In the laboratory, Cs3GeTe3 (C2/c, Z = 8, diffraction) shows a volume of the conventional unit cell of 2433 Å³.
In the laboratory, Na2Au (Fe2B type, I4/mcm, Z = 4) shows a volume of the conventional unit cell of 301.9 Å³.